Simulation summary

1. C14 Laves phase ScTc2 in P63/mmc: isotropic Eliashberg theory in r2SCAN superconducting critical temperature T_c (isotropic Migdal–Eliashberg, r2SCAN) 18.4 K [lab value: superconducting temperature 10.9 K]